* orthorhombic NTiZr (#65), compare: mixture: BEEF-vdW against the same mixture ΔE vs. competing-phase mixture (BEEF-vdW) 27 meV/atom
* tetragonal PdRu (#123): DFT (PBE) mean atomic volume 14.5 Å³/atom
* triclinic CuF6Sn (#2): r²SCAN, with faces that a learned potential relaxed and DFT didn't nanoparticle formation energy ΔE_f at a size of 5 nm, using slab models relaxed only with a machine-learned interatomic potential -2.337 eV atom⁻¹
* orthorhombic F8HfV (#65): r²SCAN+rVV10 mean atomic volume 12.2 Å³/atom
* rhombohedral Ba2Na2Te3 (#166): DFT (PBE) net spin moment 0.00 μB/atom
* K3Cu2O4 (Cmcm): DFT (r2SCAN) density 3.46 g/cc, energy above the lowest-energy combination of other phases -29 meV/atom, E_coh per atom 3.63 eV atom⁻¹
* CsCu3Te2 (C2/m): hybrid DFT (HSE06) calculated smallest direct gap 1.17 eV
* rhombohedral C2HfSi (#160), ε_biax = +2.4% in the (0001) plane, all other strains zero: MACE-MPA-0 (machine-learned potential) strain-induced change in total energy 13.43 meV/atom, mean in-plane stress σ_∥ (positive = tensile) 6.135 GPa
* anorpiment (As2S3): r²SCAN+D4 density 3.27 g/cc, energy above the lowest-energy combination of other phases -23 meV/atom; vs expt.: As2S3 (orpiment, P21/c): density 3.494 g/cm³ (X-ray density)
* Mg2AgRh (Fm-3m): DFT (LDA) bulk modulus 110 GPa
* tetragonal PoSnTh (#139): r²SCAN+rVV10 density 10.06 g/cc, energy above the lowest-energy combination of other phases -110 meV/atom, E_coh per atom 5.04 eV atom⁻¹, electronic density of states at the Fermi level N(E_F) 0.17 per eV per atom
* cubic HgHo (#221): DFT (r2SCAN) (remark: 4f moments left out) net spin moment 0.00 μB/atom
* monoclinic O8Os2PTl (#5): DFT (r2SCAN) calculated band-gap energy 0.50 eV
* orthorhombic ordered Sn0.125Si0.875 (#25): GFN1-xTB (tight binding) lowest zone-centre optic mode frequency (negative when imaginary) 64.38 cm⁻¹
* tetragonal CaMn2Si2 (#139): DFT (PBE) formation enthalpy -0.40 eV atom⁻¹
* hexagonal LuTe (#194): r²SCAN+rVV10 mean atomic volume 26.9 Å³/atom; vs expt.: LuTe (Fm-3m): volume 26.48 Å³/atom (diffraction)
* tetragonal IN3Rb2 (#139): r²SCAN+rVV10 net spin moment 0.00 μB/atom
* monoclinic Cr2NiS2Se2 (#12): hybrid DFT (HSE06) calculated smallest direct gap 1.63 eV
* monoclinic K2O3Pb (#12): r²SCAN+rVV10 formation enthalpy -1.46 eV atom⁻¹
* orthorhombic BBeHfRe (#38): DFT (r2SCAN) density 13.67 g/cc, E_coh per atom 6.58 eV atom⁻¹, electronic density of states at the Fermi level N(E_F) 0.094 per eV per atom
* orthorhombic As2O3 (#43), gap: HSE06, wavelength: 589, thickness: 500: r²SCAN+rVV10 with independent particles and HSE06's gap, where absorption reaches 1 per μm (remark: by direct transitions alone, 0.16 eV above the indirect gap) E(α = 1 μm⁻¹) 4.79 eV
* orthorhombic As3Ca3Ga (#62): DFT (r2SCAN) net spin moment 0.00 μB/atom
* monoclinic SSe2Zr (#11), gap: HSE06, wavelength: 589, thickness: 500: r²SCAN+rVV10 with independent particles and HSE06's gap, at 589 nm refractive index at 589 nm 3.52, birefringence Δn at 589 nm 1.015
* orthorhombic Ga2NP (#26): DFT (PBEsol) mean atomic volume 15.3 Å³/atom
* ScCrF5 (Pmma): r²SCAN+U+rVV10 formation enthalpy -3.56 eV atom⁻¹
* monoclinic Li2Te3Ti (#12): hybrid DFT (HSE06) calculated smallest direct gap 0.80 eV
* hexagonal Br3CsPb (#194): r²SCAN+rVV10 density 4.96 g/cc, energy above the lowest-energy combination of other phases 45 meV/atom, E_coh per atom 3.11 eV atom⁻¹; vs expt.: Br3CsPb (orthorhombic, Pnma): density 4.86 g/cm³
* orthorhombic RhSi: DFT (r2SCAN) formation enthalpy -0.85 eV atom⁻¹; vs expt.: RhSi (P213): formation enthalpy -122.17 kJ/mol
* orthorhombic BF4Li (#63): DFT (r2SCAN) density 2.53 g/cc, energy above the lowest-energy combination of other phases 8 meV/atom, E_coh per atom 5.05 eV atom⁻¹; vs expt.: BF4Li (P3121): density 1.967 g/cm³
* orthorhombic AlCdZr3 (#63): DFT (r2SCAN) mean atomic volume 21.9 Å³/atom
* 2H-S2Sn (#164), -0.5% isotropic strain within the (0001) plane: r²SCAN+D3(BJ) calculated band-gap energy 1.80 eV; vs expt.: unstrained S2Sn (berndtite, P-3m1): band gap 2.1 eV
* trigonal ordered Ga0.5Al0.5N (#156), +2.4% isotropic strain within the (0001) plane: HSE06@PBE calculated direct band gap 3.829 eV